Simulation summary

When Sn2Nb2O7 in I41 is calculated with r²SCAN, the density is 5.81 g/cm3, the decomposition energy (negative if stable) is 114 meV per atom and the cohesive energy per atom is 5.83 eV per atom.
We ran r2SCAN+rVV10 on rhombohedral ScAlN2 in R-3m, #166 and found that its atomic volume is 9.8 Å³ per atom.
We ran r²SCAN on tetragonal PdO in P42/mmc (at 15 GPa) and found that its minimum optical phonon frequency ω_min at the Γ point (imaginary modes negative) is 161.4 cm^-1.
We ran B3LYP on rutile-type SiO2 (uniaxial strain ∥ [100]: +1%) and found that its theoretical Eg (direct) is 7.908 eV. Measurements on unstrained SiO2 (P42/mnm) find an optical gap of 8.75 eV (single crystal, 290 K, optical absorption threshold).
When Na3As-type K3As in P63/mmc, #194 is calculated with LDA, the atomic volume is 34.0 Å³ per atom. Experiment gives K3As (P63/mmc) a volume of 36.99 Å³/atom (diffraction).
We ran r²SCAN on hexagonal EuGaGe in P63/mmc, #194 and found that its density is 7.04 g/cm3, its cohesive energy per atom is 3.67 eV per atom and its N(EF) is 0.53 per eV per atom.
When trigonal GeSi3 in P3m1, #156 (uniaxial strain ∥ [0001]: -0.5%) is calculated with GGA-PBEsol, the Voigt–Reuss–Hill shear modulus is 59.03 GPa, the aggregate Young's modulus Y (VRH) is 145.0 GPa, the single-crystal elastic constant C11 is 177.9 GPa, the single-crystal elastic constant C12 is 50.50 GPa and the single-crystal elastic constant C13 is 34.60 GPa.
When orthorhombic CdZnNCl in Pmm2, #25 is calculated with r²SCAN, the density is 5.05 g/cm3 and the cohesive energy per atom is 2.55 eV per atom.
When LiMnO2 in I41/a is calculated with r²SCAN, the density is 4.29 g/cm3 and the cohesive energy per atom is 4.79 eV per atom. In experiments on LiMnO2 (orthorhombic, Pmmn), the density is 4.2 g/cm³.
When orthorhombic RbRaBr3 in Pnma, #62 is calculated with r²SCAN, the density is 4.70 g/cm3, the decomposition energy (negative if stable) is 29 meV per atom and the cohesive energy per atom is 3.51 eV per atom.
We ran PBEsol0 on trigonal SnSi3 in P3m1, #156 and found that its theoretical Eg (direct) is 1.246 eV.
When trigonal Nb2WCN2 in P3m1, #156 is calculated with GGA-PBEsol, the single-crystal elastic constant C33 is 822.7 GPa, the single-crystal elastic constant C44 is 247.2 GPa, the polarization-averaged intraband plasma energy is 1.986 eV, the free-carrier plasma energy in the ab plane is 2.276 eV, the Drude plasma frequency for light polarized along c is 1.214 eV and the mean ρ0 × λ over crystal directions is 38.21 10⁻¹⁶ Ω m².
We ran r2SCAN+U on A-site-ordered perovskite LaCu3Cr4O12 and found that its atomic volume is 9.8 Å³ per atom.
When rhombohedral GaAlO3 (11-20) in R-3, #148 (film thickness 7.3 Å) is calculated with PW91 (remark: doubtful: it includes the strain energy of another functional's geometry), the surface energy σ is 1.76 J m⁻².
When rhombohedral Ca3(BO3)2 in R-3c, #167 is calculated with DD-r2SCANH, the smallest vertical gap relative to the band gap Eg, both from DD-r2SCANH is 0.02 eV.
When tetragonal TbTl in P4/mmm, #123 is calculated with r²SCAN, the density is 11.24 g/cm3, the decomposition energy (negative if stable) is 13 meV per atom and the N(EF) is 0.52 per eV per atom.
We ran PET-OMAD-S (machine-learned potential) on hexagonal SiSn in P63mc, #186 (+0.75% biaxial strain parallel to (0001)) and found that its atomic volume is 27.2 Å³ per atom.
We ran r2SCAN fit to orders on rhombohedral AgCrSe2 in R3m, #160 (transition: Curie) and found that its paramagnetic Curie temperature θp by total-energy mapping of magnetic orders is 313 K, its magnon band width W_mag (fit to spin configurations) is 89 meV and its spin-wave stiffness D from energy mapping is 80 meV Å².
We ran GGA-PBEsol on cubic Li4ZnCd3As4 in P-43m, #215 and found that its Voigt–Reuss–Hill shear modulus is 34.58 GPa, its aggregate Young's modulus Y (VRH) is 85.62 GPa, its highest Γ-point phonon frequency of the simulation cell is 329.4 cm^-1, its formation energy referenced to the F-43m phases of LiZnAs and LiCdAs is 4.520 meV per atom, its Poisson's ratio (Voigt–Reuss–Hill average) is 0.238 and its longitudinal sound velocity vl (polycrystalline) is 4.393 km s⁻¹.
When YMgSn in Pnma is calculated with r²SCAN, the largest local moment is 0.22 μB, the volume magnetization μ0M is 0.09 T, the absolute value of the spin polarization at EF is 1 % and the FM stabilisation energy against the most favourable competing order is 12 meV per magnetic atom.
When orthorhombic Cu2ZnSiTe4 in Pmm2, #25 (temperature: 600) is calculated with a constant relaxation time in r2SCAN, the Seebeck coefficient S at 600 K and zero doping is -2 μV/K.
We ran GGA-PBEsol on MgCu2 in Fd-3m and found that its density of states within about 0.2 eV of the Fermi energy is 0.411 states/eV per atom, its Voigt–Reuss–Hill shear modulus is 49.19 GPa, its aggregate Young's modulus Y (VRH) is 127.6 GPa, its single-crystal elastic constant C11 is 153.4 GPa, its single-crystal elastic constant C12 is 80.64 GPa and its single-crystal elastic constant C44 is 60.20 GPa. In the lab, it shows a shear modulus of 36 GPa (Voigt average from measured stiffnesses), a C11 of 125 GPa, a C12 of 71.7 GPa and a C44 of 42.3 GPa.
When an isolated sheet of W2SSe3 (+1.6% in-plane uniaxial strain perpendicular to the shortest lattice vector, other dimensions fixed) is calculated with HSE06@PBE, the theoretical Eg (direct) is 1.943 eV.
When hexagonal PtBi in P63/mmc, #194 (cell parameters taken from PtSn) is calculated with GGA-PBEsol (remark: doubtful), the average electron speed at the Fermi level is 8.848 10⁵ m/s.
When tetragonal BaRhSn2Sb in I4mm, #107 is calculated with r²SCAN, the electron-phonon resistivity at 300 K is 31.0 μΩ-cm.
We ran r²SCAN on Lu2Mn2FeGaSi4 in P4/mnc and found that its largest local moment is 2.41 μB, its volume magnetization μ0M is 0.00 T and its absolute value of the spin polarization at EF is 0.0 %.
When rhombohedral KHS in R3m, #160 is calculated with r2SCAN+rVV10, the formation energy from the elements is -0.92 eV per atom. In the lab, KHS (R-3m) shows a formation enthalpy of -63.2 kcal/mol (298 K).
When FeTiO3 in P-1 is calculated with r2SCAN+U, the largest local moment is 3.42 μB, the volume magnetization μ0M is 0.00 T and the FM stabilisation energy against the most favourable competing order is -3 meV per magnetic atom. Experimentally, FeTiO3 (ilmenite, R-3) has an ordered moment of 4 μB (for Fe).
We ran GGA-PBEsol on orthorhombic GaAl2Sb3 in Imm2, #44 (uniaxial strain ∥ [010]: +2.25%) and found that its atomic volume is 29.4 Å³ per atom.
We ran r²SCAN on rhombohedral Ho3Mg2Sb4 in R-3m, #166 and found that its atomic volume is 27.8 Å³ per atom.
When Sc5Mg3Rh2Cd2 in F-43m (no spin) is calculated with r²SCAN, the density is 4.74 g/cm3, the cohesive energy per atom is 3.67 eV per atom and the N(EF) is 0.685 per eV per atom.
When EuRe4B4 in P42/n is calculated with GGA-PBE, the density is 13.24 g/cm3, the decomposition energy (negative if stable) is 15 meV per atom, the cohesive energy per atom is 6.78 eV per atom and the N(EF) is 0.65 per eV per atom.